Simulation summary

Crystal  Space group  Case  experiment  Method  Remark  E_vac − E_VBM [eV]
NaMgF₃  Pnma  (010) facet, F termination above Mg, from the bulk band edges  -  DFT (r2SCAN)  -  8.61
double perovskite Ba₂LuSbO₆  -  (100) facet, O termination above 2 Ba, from the bulk band edges  -  hybrid DFT (HSE06)  -  4.96
Cs₅ReO₆  C2/m  (010) facet  -  r2SCAN+rVV10  -  2.78
Y₆RuI₁₀  P1̄  (011) facet, I termination above I, I, Y, Y and Y, from the bulk band edges  -  r2SCAN+rVV10  -  4.12
NaTmS₂  R3̄m  (101̄1) facet, half a plane of Na termination above S, from the bulk band edges  -  hybrid DFT (HSE06)  4f levels left out  5.73
MnTe  F-43m  (110) surface  MnTe (P63mc): surface ionisation energy 5 eV (film, UPS work function plus XPS valence-band maximum)  r2SCAN+rVV10  -  5.82
Ag3MgF6  P21/c  (001) surface, ending in Ag over F, from the bulk band edges  -  hybrid DFT (HSE06)  -  7.19
ordered AgGaSe₁.₅S₀.₅  C2  (110) facet, Ag termination above Se, from the bulk band edges  -  DFT (r2SCAN)  -  5.51
HfSn₂O₆  P4₂/mnm  (110) facet  -  DFT (r2SCAN)  -  7.73
Cu3PSe3S  Cm  (001) surface, ending in half a plane of Cu over Se, from the bulk band edges  -  hybrid DFT (HSE06)  -  5.13
Sr₄As₂O  I4/mmm  (101) facet, SrO termination above Sr, from the bulk band edges  -  r2SCAN+rVV10  -  2.41
Mg₆Bi₂PN  Fm3̄m  (110) facet, 2 Mg termination above Mg₂Bi₂PN, from the bulk band edges  -  DFT (r2SCAN)  -  3.88
RbGdSe₂  R3̄m  (101̄1) facet, half a plane of Rb termination above Se, from the bulk band edges  -  r2SCAN+rVV10  -  4.45
Ga₂O₃  P6₃/mmc  (101̄4) facet  -  DFT (r2SCAN)  -  7.32
As2O5  P41212  (101) surface, ending in As over O and O, from the bulk band edges  -  hybrid DFT (HSE06)  -  9.32
Ca₂InNbO₆  P2₁/c  (010) facet, O termination above O, from the bulk band edges  -  hybrid DFT (HSE06)  -  8.09
orthorhombic perovskite LaGaO₃  -  (001) facet, 2 O termination above O, from the bulk band edges  -  DFT (r2SCAN)  -  6.52
double perovskite Bi₂NiMnO₆  P2₁/c  (101̄) facet  -  DFT (r2SCAN)  -  5.25
PbLa₂Se₄  I4̄2d  (100) facet  -  r2SCAN+rVV10  -  5.07
LiTiSi₂O₆  C2/c  (110) facet, thickness t = 12.6 Å  -  DFT (r2SCAN)  -  3.88
SbS2  C2/m  (31-2) surface, ending in S over S, S and SbS, from the bulk band edges  -  r2SCAN+rVV10  -  5.23
K₂MgSnTe₄  I4̄2m  (100) facet  -  r2SCAN+rVV10  -  5.73
Be₃N₂  P6₃/mmc  (112̄0) facet, Be₃N₂ termination above Be₃N₂, from the bulk band edges  -  hybrid DFT (HSE06)  -  6.22
SrCo₂(PO₄)₂  P1̄  (001) facet, Co termination above O, from the bulk band edges  -  r2SCAN+U  -  6.32